Computed values

With DFT (r2SCAN), we obtain for Y2CoGa [P4/mmm] an atomic volume of 21 Å3/atom.
With hybrid DFT (HSE06), we obtain for ordered PbSi1.5Ge0.5C2 [I-4m2] an atomic volume of 15 Å3/atom.
Calculations on ordered Sr0.5Ca0.5AlSiN3 [P1] with DFT (r2SCAN) yield an atomic volume of 12 Å3/atom.
Calculations on Ti3Ni4As4 [Immm] with DFT (r2SCAN) yield an atomic volume of 14 Å3/atom.
With DFT-PBEsol, we obtain for SrSb2HfO6 [R3] an atomic volume of 17 Å3/atom.
Calculations on Ti2MnIn [P4/mmm] (under 4 GPa) with DFT (r2SCAN) yield an atomic volume of 16 Å3/atom.
With DFT (r2SCAN), we obtain for ditantalum pentoxide (Ta2O5) [Pbam] an atomic volume of 17 Å3/atom. Experimentally, Ta2O5 (Pmmm) has a volume of 12.73 Å³/atom (diffraction).
With DFT-PBEsol, we obtain for Pt7Sb [Fm-3m] an atomic volume of 16 Å3/atom.
With DFT-PBEsol, we obtain for BiSbIn6S12 [Pm] an atomic volume of 23 Å3/atom.
With DFT (r2SCAN), we obtain for In8C [P21/c] an atomic volume of 25 Å3/atom.
Calculations on HfIrCu [Cmcm] with DFT (r2SCAN) yield an atomic volume of 15 Å3/atom.
Calculations on Zn3Al2Te6 [C2] with HSEsol yield an atomic volume of 29 Å3/atom.
With DFT-PBEsol, we obtain for CuZn2Ge [P63/mmc] an atomic volume of 15 Å3/atom.
Calculations on ordered BeSnAs0.5P1.5 [C2] with DFT (r2SCAN) yield an atomic volume of 20 Å3/atom.
With DFT (r2SCAN), we obtain for Sr3BN3 [P4/mmm] an atomic volume of 18 Å3/atom.
Calculations on BaSrTiSe4 [P21/m] with r2SCAN+rVV10 yield an atomic volume of 30 Å3/atom.
With DFT (r2SCAN), we obtain for BaPt3Ga4 [P4/mmm] an atomic volume of 20 Å3/atom.
Calculations on Mn3Si [Pm-3m] with r2SCAN+rVV10 yield an atomic volume of 12 Å3/atom. As measured, Mn3Si (Fm-3m) has a volume of 11.67 Å³/atom (diffraction).
With DFT (r2SCAN), we obtain for HfTi2NiPd3As4 [Pm] an atomic volume of 17 Å3/atom.
With hybrid DFT (HSE06), we obtain for BSi2As [I-42d] (+1.5% equibiaxial strain in (001)) an atomic volume of 16 Å3/atom.
With DFT (r2SCAN), we obtain for Ba4SbCl5 [Immm] an atomic volume of 38 Å3/atom.
With r2SCAN+U, we obtain for LiMnVF7 [Cc] an atomic volume of 14 Å3/atom.
Calculations on CsK2Au3As2 [R-3m] with DFT (r2SCAN) yield an atomic volume of 29 Å3/atom.
With DFT (r2SCAN), we obtain for V3Zn2N [P4132] an atomic volume of 12 Å3/atom.